Computed values

r2SCANh run on monoclinic SrGeS2 [#14] finished: energy of formation = -1.40 eV per atom
r2SCAN+rVV10 run on rhombohedral Ba3LaSb3 (barium lanthanum antimonide) [#161] finished: density = 5.64 g/cm³, energy above competing phases = -36 meV/atom, cohesive energy = 4.15 eV/atom
PBEsol run on LaRu2P2 [I4/mmm], on the lattice of LaNi2P2 finished: density of states within about 0.2 eV of the Fermi level = 0.449 states/eV per atom
r2SCAN+U fit to orders, Monte Carlo run on rhombohedral NiPdF6 (nickel palladium fluoride) [#148] finished: Curie temperature by the fit to orders = 12 K [experiment: Curie temperature 6 K]
PBEsol run on half-Heusler LiInSn [#216] finished: lattice constant a = 6.681 Å, density = 5.357 g/cm³, mean distance to the nearest neighbour = 2.893 Å [experiment: a = 6.676 Å (MgAgAs type)]
r2SCAN+U linear response, Monte Carlo run on monoclinic LaMnO3 (lanthanum manganese oxide) [#14], transition: Curie finished: Curie temperature by linear response = 537 K [experiment: LaMnO3 (phase not stated): Curie temperature 170 K (nonstoichiometric, 18% Mn4+, neutron diffraction)]
HSE06 run on triclinic PbSb2F14 [#2] finished: calculated band gap = 4.44 eV
PBEsol run on cubic ZnMn4S8 (zinc manganese sulfide) [#216] finished: largest atomic moment = 1.24 μB, magnetisation = 0.00 T, lead of parallel spins over the best other order = -16 meV per magnetic atom
PBEsol+D3(BJ) run on tetragonal Cd4MgSe5 (cadmium magnesium selenide) [#119] finished: hole mass (harmonic mean over directions) = 0.252 m_e, shear modulus (Hill average) = 13.98 GPa, Young's modulus (Hill average) = 38.69 GPa, elastic constant C11 = 79.35 GPa, elastic constant C12 = 38.11 GPa
PET-OMAD-S (machine-learned potential) run on orthorhombic Si2GeSn [#25], biaxially strained by +2.25% in the (001) plane finished: lowest optical phonon at the zone centre (negative if imaginary) = 74.47 cm⁻¹
r2SCAN run on tetragonal Sm2O2Te [#139] finished: energy of formation = -3.23 eV per atom
r2SCAN+U run on orthorhombic UO2Cl2 [#62] finished: volume = 21.6 Å³ per atom [experiment: volume 20.99 Å³/atom (diffraction)]
r2SCAN run on rhombohedral Ba2La2ZnW2O12 [#148] finished: volume = 13.5 Å³ per atom
an independent-particle absorption spectrum (r2SCAN+rVV10, shifted to HSE06's gap) run on orthorhombic LiAg3Te4 (lithium silver telluride) [#62] finished: birefringence at 589 nm = 1.235, refractive index at 589 nm = 4.27, calculated height of the onset of absorption above the band gap = 0.07 eV
r2SCAN run on trigonal Rb2Mg4P3 (rubidium magnesium phosphide) [#164] finished: highest vibration at Γ, without the longitudinal shift = 376 cm⁻¹, lowest optical vibration = 38 cm⁻¹, frequency of Rb in step with its own copies = 59 cm⁻¹
r2SCAN+U run on trigonal NaCuNiF6 (sodium copper nickel fluoride) [#149] finished: energy of formation = -2.22 eV per atom
r2SCAN+rVV10 run on Mn4SeS3 [P4/mmm] finished: net moment = 0.00 μB per atom
r2SCAN+U run on CuNiF5 [Cc] finished: calculated band gap = 0.12 eV
r2SCAN run on orthorhombic CaNb3O6 (calcium niobium oxide) [#71] finished: largest atomic moment = 0.18 μB, magnetisation = 0.00 T, lead of parallel spins over the best other order = -9 meV per magnetic atom
r2SCAN run on trigonal HfTiGaC (hafnium titanium gallium carbide) [#164] finished: net moment = 0.00 μB per atom
PBEsol run on cubic Zr3Si (zirconium silicide) [#221], using the Zr3Al cell parameters finished: calculated band gap = 0.00 eV [experiment: unstrained Zr3Si (Ti3P type, P42/n): band gap 0 eV (a metal, no gap)]
r2SCAN run on tetragonal CaBe2N2 (calcium beryllium nitride) [#139] finished: shear modulus = 86 GPa, Young's modulus = 217 GPa
r2SCAN run on rhombohedral CaMgTi2N4 (calcium magnesium titanium nitride) [#166] finished: net moment = 0.00 μB per atom
revTPSS run on GaAlAs2 [P3m1] finished: calculated band gap = 0.89 eV